Mg2P2O7·2H2O (Imm2, #44) was studied in r2SCAN meta-GGA, where its density equals 2.52 g/cm³, its energy above competing phases equals 31 meV/atom and its cohesive energy equals 4.80 eV/atom.
MgMnB4 (Cmmm, #65) was studied in r2SCAN meta-GGA, where its largest atomic moment equals 1.71 μB, its magnetisation equals 0.00 T, its size of the spin polarisation at Fermi level equals 0.0 % and its lead of parallel spins over the best other order equals -53 meV per magnetic atom.
Within HSE06 hybrid DFT, PbThCl3F3 (P-6) is found to have a calculated band gap of 5.04 eV.
RbCrF6 (R-3, #148) was studied in r2SCAN meta-GGA, where its volume equals 14.9 Å³/atom.
Within DFT (PBEsol), layered LiRhO2 (R-3m) is found to have a volume of 9.3 Å³/atom.
Experimentally, SiC (F-43m) at ambient pressure has a volume of 10.35 Å³/atom (diffraction). Within DFT (PBEsol), 3C-SiC (F-43m) (at 10 GPa) is found to have a volume of 9.9 Å³/atom.
U2O5 (Cmmm) was studied in r2SCAN+rVV10, where its net magnetic moment equals 0.00 μB/atom.
rock-salt LaAs (Fm-3m) was studied in PBEsol, fully quasi-harmonic, where its mean linear thermal expansion at 300 K in the full quasi-harmonic approximation by PBEsol equals 10.0 10⁻⁶/K.
Within rev-vdW-DF2, PtGeI4Br2 (P1, #1) is found to have a formation energy of -0.27 eV/atom.
Measurements on AuCd (trigonal, P31m) find a density of 14.02 g/cm³ (298 K, X-ray density, X-ray diffraction). Within r2SCAN meta-GGA, AuCd (P63/mmc, #194) is found to have a density of 13.61 g/cm³, an energy above competing phases of 94 meV/atom, a cohesive energy of 2.37 eV/atom and a states at Fermi level of 0.35 per eV per atom.
Within r2SCAN meta-GGA, Ni3PtH (Pm-3m, #221) is found to have a density of 12.56 g/cm³, an energy above competing phases of 32 meV/atom, a cohesive energy of 4.43 eV/atom and a states at Fermi level of 0.89 per eV per atom.
Measurements on EuB6 (Pm-3m) find a density of 4.91 g/cm³ (cubic, 298 K). Within r2SCAN meta-GGA, europium hexaboride (Pm-3m, #221) is found to have a density of 5.03 g/cm³, an energy above competing phases of -176 meV/atom, a cohesive energy of 6.17 eV/atom and a states at Fermi level of 0.26 per eV per atom.
CrVSe2Cl2 (Pmm2, #25) was studied in r2SCAN+rVV10, where its exfoliation energy equals 16.8 meV/Å².
SrPb3F8 (Pm) was studied in PBE0, where its calculated band gap equals 6.53 eV.
LaPt2Cd2 (I4/mmm, #139) was studied in r2SCAN meta-GGA, where its density equals 11.40 g/cm³, its energy above competing phases equals -11 meV/atom, its cohesive energy equals 4.28 eV/atom and its states at Fermi level equals 0.45 per eV per atom.
rock-salt HfC (Fm-3m) was studied in DFT (PBE), where its volume equals 12.6 Å³/atom.
Within HSE06 hybrid DFT, Li2HgO2 (I4/mmm) is found to have a calculated least direct gap of 4.55 eV.
Within PBE+D4, strontium nitride hydride (R-3m, #166) (+2.4% axial strain in the [11-20] direction) is found to have an energy relative to the unstrained cell of 3.160 meV/atom and a uniaxial stress, positive in tension of 2.212 GPa.
Within HSE06 hybrid DFT, VBO4 (I-4, #82) is found to have a calculated band gap of 4.55 eV.
ZrAl (P4/mmm) was studied in DFT (PBE), where its density of states within about 0.4 eV of the Fermi level equals 0.736 states/eV per atom.
Within DFT (PBEsol), the (100) surface of RuCuAg (I4mm) (6.6 Å film) is found to have a work function of 4.63 eV.
As measured, TiH2 (I4/mmm) has a bulk modulus of 142 GPa (powder, synchrotron X-ray diffraction to 90 GPa). tetragonal titanium dihydride (at 9 GPa) was studied in PET-OMAD-S (machine-learned potential), where its bulk modulus equals 173 GPa.
gamma-TiCu (P4/nmm) (-3.6% biaxial strain in the (110) plane) was studied in DFT (PBE), where its density of states within about 0.2 eV of the Fermi level equals 0.580 states/eV per atom, its mean Fermi velocity equals 3.931 10⁵ m/s, its energy relative to the unstrained cell equals 36.34 meV/atom and its mean in-plane stress, positive in tension equals -11.53 GPa.
Within PET-MAD (on structures that it relaxed, not DFT), ErYIr2 (110) (Fm-3m, #225) is found to have a barrier to splitting gaseous N2 by a learned potential, which relaxed the structures of 1.40 eV and a barrier to splitting adsorbed N2 by a learned potential, which relaxed the structures of 1.89 eV.